With PET-OMAD-S (machine-learned potential), we obtain for In4As3Sb [P3m1] an entropy at 298.15 K of 329.84 J/(mol K).
Calculations on anti-NiAs-type NbN with PBEsol yield an entropy at 298.15 K of 30.76 J/(mol K). When NbN (phase not stated) is measured, the standard entropy is 34.5 J/(mol K) (298 K).
Calculations on w-InN (P = 1.5 GPa) with PBEsol yield an entropy at 298.15 K of 45.68 J/(mol K). Experiment gives InN (hexagonal, P63mc) at ambient pressure a standard entropy of 43.5 J/(mol K) (298 K).
With PET-OMAD-S (machine-learned potential), we obtain for AlB2-type TiB2 [P6/mmm] an entropy at 298.15 K of 28.017 J/(mol K). In the lab, it shows a standard entropy of 28.5 J/(mol K) (298.15 K).
With PBEsol, we obtain for SrZn5 [P6/mmm] an entropy at 298.15 K of 240.42 J/(mol K).
With PBEsol, we obtain for anti-CdI2-type Ag2O an entropy at 298.15 K of 107.13 J/(mol K). In the lab, Ag2O (Pn-3m) shows a standard entropy of 121.71 J/(mol K) (298 K).
Calculations on AlH3 [R-3c] (at 4.5 GPa) with LDA yield an entropy at 298.15 K of 29.060 J/(mol K). Measurements on AlH3 (R-3c) at ambient pressure find a standard entropy of 30 J/(mol K) (298.15 K, evaluated compilation).
Calculations on InAl2P2As [P3m1] with PET-OMAD-S (machine-learned potential) yield an entropy at 298.15 K of 166.38 J/(mol K).
Calculations on Al2PAs [R-3m] with PBEsol yield an entropy at 298.15 K of 118.16 J/(mol K).
With PET-OMAD-S (machine-learned potential), we obtain for KLuS2 [R-3m] an entropy at 298.15 K of 149.24 J/(mol K).
With PET-OMAD-S (machine-learned potential), we obtain for Al2SbP [R-3m] an entropy at 298.15 K of 130.64 J/(mol K).
Calculations on 2H-AgCoO2 with PBEsol yield an entropy at 298.15 K of 74.16 J/(mol K).
Calculations on BaGe2 [P-3m1] with PET-OMAD-S (machine-learned potential) yield an entropy at 298.15 K of 123.96 J/(mol K).
With PBEsol, we obtain for NaYSe2 [R-3m] an entropy at 298.15 K of 149.08 J/(mol K).
With PET-OMAD-S (machine-learned potential), we obtain for wurtzite BAs [P63mc] an entropy at 298.15 K of 33.52 J/(mol K). Experiment gives BAs (F-43m) a standard entropy of 31.5 J/(mol K) (298 K).
Calculations on K4ZnP2 [R-3m] with PBEsol yield an entropy at 298.15 K of 287.84 J/(mol K).
With PBEsol, we obtain for CaMg2Bi2 [P-3m1] an entropy at 298.15 K of 201.15 J/(mol K).
With PBEsol, we obtain for O3-NaScO2 an entropy at 298.15 K of 72.80 J/(mol K).
With PET-OMAD-S (machine-learned potential), we obtain for InAlN2 [R-3m] an entropy at 298.15 K of 69.76 J/(mol K).
Calculations on ZrHfO4 [I41/a] with PBEsol yield an entropy at 298.15 K of 115.32 J/(mol K).
With PET-OMAD-S (machine-learned potential), we obtain for LiHF2 [R-3m] an entropy at 298.15 K of 67.68 J/(mol K). Experiment gives LiHF2 (R-3m) a standard entropy of 17 cal/(mol K) (298 K).
Calculations on w-BN [P63mc] with PBEsol yield an entropy at 298.15 K of 6.812 J/(mol K). In experiments on BN (P63/mmc), the standard entropy is 15 J/(mol K) (298.15 K, evaluated compilation).
Calculations on Rh3Ni [P-6m2] with PET-OMAD-S (machine-learned potential) yield an entropy at 298.15 K of 122.36 J/(mol K).
With PET-OMAD-S (machine-learned potential), we obtain for AlBAs2 [R3m] an entropy at 298.15 K of 91.64 J/(mol K).
With PET-OMAD-S (machine-learned potential), we obtain for CdSe [P63/mmc] an entropy at 298.15 K of 92.92 J/(mol K). When CdSe (hexagonal, P63mc) is measured, the standard entropy is 83.3 J/(mol K) (298 K).
Calculations on 2H-AlP with PBEsol yield an entropy at 298.15 K of 42.98 J/(mol K). When AlP (zincblende, F-43m) is measured, the standard entropy is 47.3 J/(mol K) (298.15 K).
Calculations on beta-Sn [I41/amd] (at 4.5 GPa) with PBEsol yield an entropy at 298.15 K of 47.58 J/(mol K). Experiment gives Sn (white, I41/amd) at ambient pressure a standard entropy of 51.5 J/(mol K) (298 K, third-law calorimetry).
Calculations on SrGaSiH [P3m1] with PET-OMAD-S (machine-learned potential) yield an entropy at 298.15 K of 103.68 J/(mol K).
Calculations on CdMgS2 [P3m1] with PET-OMAD-S (machine-learned potential) yield an entropy at 298.15 K of 127.00 J/(mol K).
Calculations on Be [P63/mmc] (at 4.5 GPa) with PBEsol yield an entropy at 298.15 K of 8.178 J/(mol K). Experiment gives Be (Mg type, P63/mmc) at ambient pressure a standard entropy of 9.54 J/(mol K) (298 K).
With PET-OMAD-S (machine-learned potential), we obtain for TaHfC2 [P4/mmm] an entropy at 298.15 K of 81.28 J/(mol K).
Calculations on SiSn [P3m1] with PBEsol yield an entropy at 298.15 K of 62.90 J/(mol K).